First-principles data

r2SCAN predicts that the Zr-In-Bi compound Zr6InBi2 [P-62m, #189] has a shear modulus μ of 45.2 GPa, a tensile modulus of 119 GPa, a transverse contraction ratio of 0.31, a ρ of 8.40 g/cm3, a bulk modulus B of 104 GPa and a universal anisotropy of 0.21.
r2SCAN gives LaCoC2 [P41] an absolute value of eQV_zz/h at the cobalt nucleus of 48.6 MHz and a Co NQR frequency ν_NQR (highest line) of 10.1 MHz.
HSE06 predicts that P on Si's site next to interstitial H in zinc-blende SiGe [F-43m] (an ordered alloy) (remark: P_Si–H_i(+2) can rearrange into a lower defect; P_Si(+1) can rearrange into a lower defect) has an Eb for Fermi level at the valence band maximum (energy cost of separating the pair) of -0.34 eV.
r2SCAN+rVV10 gives As5Ba8Cl [I-4, #82] a Ba 5p orbital occupancy per atom of 6.0, a Ba 5p-band center vs. VBM (occupied states) of -13.21 eV, an As 4s orbital occupancy per atom of 1.8, an As 4s-band center vs. VBM (occupied states) of -8.76 eV, an As 4p orbital occupancy per atom of 5.0 and an As 4p-band center vs. VBM (occupied states) of -0.84 eV.
r2SCAN gives D023 Al3Ti [I4/mmm, #139] a Bader partial charge averaged over Ti sites of 0.89 e and a Bader partial charge averaged over Al sites of -0.30 e.
a hybrid's calculation of manganese's light (HSE06 ΔSCF on r2SCAN+U's structure, scaled to measurement) gives AgAsCaO4 [Cmcm, #63] an Eem(Mn²⁺) of 2.21 eV.
MACE-MPA-0 (machine-learned potential) gives thortveitite-type Sc2Ge2O7 [C2/m] (-3% biaxial strain in the (100) plane) a volume of 12.5 Å³/atom.
PBEsol gives nickel sulfide (NiS2) [Pnnm, #58] a lowest optical phonon frequency at Γ (imaginary shown as negative) of 110.8 cm⁻¹.
r2SCAN gives NiAs-type SnCu [P63/mmc] (+2% biaxial strain in the (0001) plane) a volume of 19.1 Å³/atom. In the lab, unstrained SnCu (P63/mmc) shows a volume of 19.33 Å³/atom (diffraction).
r2SCAN predicts that the Mg-Pt compound Mg3Pt5 [Pbam, #55] has an average interband ε₂ between 800 and 2500 nm of 50.
r2SCAN+rVV10 gives barium bismuth oxide (BaBi2O6) [P-31m, #162] a Fröhlich electron–LO-phonon coupling constant α for the conduction band of 2.03, an Eb of the large electron polaron of 94.2 meV, a phonon-renormalised electron mass (Fröhlich polaron) of 0.680 m₀, a zero-frequency permittivity ε(0) used in polaron modelling of 11.3 and an average energy of the polar LO modes of 46 meV.
r2SCAN gives amorphous HfO2 with a Co overlayer (remark: a learned potential made the glass; this method failed a lab check: effective work function on HfO₂) a metal gate effective work function of 4.29 eV.